Compound & Symmetry & System & Theory & Remark & Result & experiment \\
\hline
Nb$_4$WC$_2$N$_3$ & P-6m2, hexagonal & - & LDA & - & density of states within about 0.2 eV of the Fermi energy 0.356 states/eV per atom & - \\
WS$_2$ & R-3m, rhombohedral & - & optB88-vdW & - & density of states within about 0.2 eV of the Fermi energy 0.399 states/eV per atom; mean Fermi velocity ⟨v$_F$⟩ 4.389 10⁵ m/s & - \\
(110)-oriented Au$_3$Sn$_2$Bi$_2$ surface & C2/m, monoclinic & t$_{film}$ = 12.1 Å & r²SCAN+SOC & - & density of states within about 0.2 eV of the Fermi energy 0.411 states/eV per atom & - \\
CrIr$_5$ & P-62m, hexagonal & - & HSE06 & - & density of states within about 0.2 eV of the Fermi energy 0.558 states/eV per atom & - \\
PdPt$_2$Sb$_2$ & R-3m, rhombohedral & - & TPSS & - & density of states within about 0.2 eV of the Fermi energy 0.367 states/eV per atom & - \\
TiTaCo$_2$Si$_2$ & Amm2, orthorhombic & - & rVV10 & - & density of states within about 0.2 eV of the Fermi energy 0.822 states/eV per atom & - \\
(010)-oriented PtSeTe surface & P2$_1$/m, monoclinic & t$_{film}$ = 9.8 Å & HSE06 & doubtful & density of states within about 0.2 eV of the Fermi energy 0.252 states/eV per atom & - \\
HfCo$_2$NiSi$_5$ & P3m1, trigonal & -0.8% [0001] uniaxial strain & PBEsol & - & density of states within about 0.2 eV of the Fermi energy 0.400 states/eV per atom; energy difference ΔE with respect to the unstrained lattice 0.469 meV/atom; uniaxial stress (tension positive) -1.119 GPa & - \\
CdCu$_4$ & I4/m, tetragonal & - & SCAN+rVV10 & - & density of states within about 0.2 eV of the Fermi energy 0.277 states/eV per atom & - \\
YMnPdP$_2$ & I-4m2, tetragonal & at the lattice parameters of YMnNiP$_2$ & PBEsol & - & density of states within about 0.2 eV of the Fermi energy 0.522 states/eV per atom & - \\
Zr2Ti4GeAs2 & Amm2 & at 4.5 GPa & AM05 & - & density of states within about 0.2 eV of the Fermi energy 0.541 states/eV per atom & - \\
SrAlPt$_2$Sn & I-4m2, tetragonal & - & SCAN & - & density of states within about 0.2 eV of the Fermi energy 0.434 states/eV per atom & - \\
FeNi$_5$ & P4/mmm, tetragonal & - & SOGGA & - & density of states within about 0.2 eV of the Fermi energy 1.317 states/eV per atom; spin polarisation of the electronic states near the Fermi level -73.16 %; maximum spin magnetic moment on a single atom 2.621 Bohr magnetons & - \\
FeNi$_6$Ge & P4/mmm, tetragonal & -0.8% [001] uniaxial strain & LDA & - & density of states within about 0.2 eV of the Fermi energy 0.787 states/eV per atom; spin polarisation of the electronic states near the Fermi level -33.33 %; maximum spin magnetic moment on a single atom 2.756 Bohr magnetons & - \\
ZrNi$_4$Cu & F-43m, cubic & - & HSE06 & - & density of states within about 0.2 eV of the Fermi energy 0.383 states/eV per atom & - \\
Ti$_2$TaMo$_2$ & R-3m, rhombohedral & - & r2SCAN & - & density of states within about 0.2 eV of the Fermi energy 1.097 states/eV per atom & - \\
Fe$_2$O$_3$ & R-3c, rhombohedral & - & PBEsol & - & density of states within about 0.2 eV of the Fermi energy 0.777 states/eV per atom; spin polarisation of the electronic states near the Fermi level -99.08 %; maximum spin magnetic moment on a single atom 0.893 Bohr magnetons & ordered moment = 4.6 μB (for Fe) \\
Zn2InAl2 & I4/mmm & (100) surface, 4.0 Å film & r2SCAN & doubtful & density of states within about 0.2 eV of the Fermi energy 0.557 states/eV per atom & - \\
(101)-oriented Co$_4$PdAl$_5$ surface & P4/mmm, tetragonal & t$_{film}$ = 11.0 Å & r2SCAN & - & density of states within about 0.2 eV of the Fermi energy 0.336 states/eV per atom; maximum spin magnetic moment on a single atom 1.768 Bohr magnetons & - \\
CaZn$_2$Si$_2$ & I4/mmm, tetragonal & - & vdW-DF3-opt2 & - & density of states within about 0.2 eV of the Fermi energy 0.200 states/eV per atom & - \\
MoTaS$_2$Se$_2$ & P-6m2, hexagonal & +1.6% equibiaxial strain in (0001), other strain components zero & r²SCAN+D3(BJ) & - & density of states within about 0.2 eV of the Fermi energy 0.458 states/eV per atom & - \\
(010)-oriented Fe$_6$PdNi$_5$ surface & Cmmm, orthorhombic & t$_{film}$ = 15.9 Å & r2SCAN & - & density of states within about 0.2 eV of the Fermi energy 0.667 states/eV per atom; spin polarisation of the electronic states near the Fermi level -62.57 %; maximum spin magnetic moment on a single atom 3.268 Bohr magnetons & - \\
Mg$_3$Co$_4$Ga & P4/mmm, tetragonal & - & rMS-RPBEl & doubtful: it relaxed to a cell whose proportions differ from the given one's by over 8% & density of states within about 0.2 eV of the Fermi energy 0.460 states/eV per atom; spin polarisation of the electronic states near the Fermi level 0.67 %; maximum spin magnetic moment on a single atom 1.463 Bohr magnetons & - \\
Sc$_2$TiC$_2$ & C2/c, monoclinic & at the lattice parameters of Sc$_2$VC$_2$ & PBEsol & - & density of states within about 0.2 eV of the Fermi energy 0.589 states/eV per atom & - \\